Compound	Symmetry	System	Theory	Remark	Result	experimental value
Gd1 O19 Ta7	P-6c2	-	r2SCAN	-	O 2p orbital occupancy per atom 4.9; VBM-referenced center of mass of the occupied O 2p partial DOS -2.38 eV	-
Mg3HgS3Te	Pmm2	-	r2SCAN	without LO-TO splitting	highest-frequency Γ mode without LO–TO splitting 354 cm-1	-
C3 In3 V2 Zr4	C2/c	-	r2SCAN	-	Zr 4d orbital occupancy per atom 3.0; occupied Zr 4d band center relative to the Fermi level -2.75 eV; V 3d orbital occupancy per atom 3.8; occupied V 3d band center relative to the Fermi level -2.19 eV; In 5s orbital occupancy per atom 1.2; occupied In 5s band center relative to the Fermi level -5.65 eV	-
γ-germanium nitride	Fd-3m	+3% uniaxial strain parallel to [111]	r2SCAN+D3(BJ)-ATM	-	total (electronic + ionic) dielectric constant 15	Ge3N4 (phase not stated): static permittivity = 6.5 (film)
P2 Pu1 Rb1 S7	P21/c	-	r2SCAN	-	calculated smallest direct gap 0.94 eV; calculated Eg (with SOC) 0.82 eV	-
CaYMn2O6	Pmc21	-	r2SCAN+U	-	shear modulus μ 76.0 GPa; E 201 GPa; lateral contraction ratio ν 0.32; D_calc 5.14 g/cm³; B 185 GPa; universal anisotropy index (5G_V/GR + KV/KR − 6) 0.44	-
VNi5Rh6	Immm	-	r2SCAN	-	average QTAIM atomic volume of V 8.9 Å3; average QTAIM atomic volume of Ni 10.6 Å3; average QTAIM atomic volume of Rh 14.7 Å3	-
Bi1 Cr2 Na1 O8	I-4m2	-	r2SCAN	-	distance to the convex hull 0.0 meV per atom; E_coh 4.57 eV per atom; D_calc 4.66 g/cm³; formation energy with SOC -1.768 eV per atom	-
Ca2 O6 Sc1 V1	P21/c	-	r2SCAN	-	C44 109 GPa; C55 93.7 GPa; C66 101 GPa; C15 0.2 GPa; C25 7.2 GPa; C35 -10.7 GPa	-
Nb1 S2 Se2 W1	P-6m2	-	optB88-vdW	-	formation energy per atom -0.9 eV per atom	-
sulvanite-type copper tantalum sulfide	-	electrons	HSE06 + SOC	-	thermopower at 900 K for a doping level of 1e+18 cm⁻³ -755 μV/K; thermopower at 900 K for a doping level of 1e+19 cm⁻³ -557 μV/K; thermopower at 900 K for a doping level of 1e+20 cm⁻³ -359 μV/K; thermopower at 900 K for a doping level of 1e+21 cm⁻³ -164 μV/K	-
AgAlO2 (silver aluminate)	Pna21	-	r2SCAN	-	volume 13 Å³ per atom	volume = 12.73 Å³/atom (diffraction)